Calculated properties

Crystal, Symmetry, System, Method, Atomic volume [Å^3/atom], experiment
claudetite I (As₂O₃), -, -, HSE06+D3, 15.3, volume 15.30 Å³/atom (diffraction)
Al4NP2Sb, P-4m2, -0.8% biaxial strain in the (110) plane, DFT-r2SCAN, 18.9, -
H3F2, P1, at 3 GPa, PET-OMAD-S+D3(BJ) (machine-learned potential), 8.4, -
triclinic Ag₂B₂SSe₃, "P1, No. 1", -, PET-OMAD-S (machine-learned potential), 17.7, -
cubic Cr₄CuFeSe₈, "F-43m, No. 216", -, DFT-r2SCAN, 20.4, -
orthorhombic Ba₃Zn₄, "Immm, No. 71", -, DFT-r2SCAN, 33.0, -
tetragonal CSc₂Zn, "P4/nmm, No. 129", -, DFT-r2SCAN, 15.9, -
monoclinic CrMo₂S₄, "C2/c, No. 15", -, DFT-r2SCAN, 16.7, CrMo2S4 (Cc): volume 16.10 Å³/atom (diffraction)
tetragonal Ga₆NiY, "P4/mmm, No. 123", -, DFT-r2SCAN, 17.2, -
tetragonal Au₂S₂Sr, "I4₁/amd, No. 141", -, DFT-r2SCAN, 24.4, -
tetragonal GaSb, "P4₂/mnm, No. 136", -, r2SCAN+rVV10, 30.0, -
rhombohedral Al₂CuPt₄Zn, "R-3m, No. 166", -, DFT-r2SCAN, 14.0, -
trigonal Cd₂STe₃Zn₂, "P3m1, No. 156", -, PET-OMAD-S (machine-learned potential), 28.7, -
orthorhombic Au₂CdS₄Sn, "Pmn2₁, No. 31", -, DFT-PBEsol, 23.6, -
delafossite AgAlO2, R-3m, -, MACE-MPA-0 (machine-learned potential), 11.5, AgAlO2 (P63/mmc): volume 11.09 Å³/atom (diffraction)
monoclinic Au₆InZr₂, "C2/m, No. 12", -, DFT-r2SCAN, 18.8, -